Calculated properties

Compound  Symmetry  Case  Method  Volume per atom [Å³ per atom]  expt.
rock-salt ScN  Fm-3m  at 6 GPa  r2SCAN  11.1  ScN (Fm-3m) at ambient pressure: volume 11.39 Å³/atom (diffraction)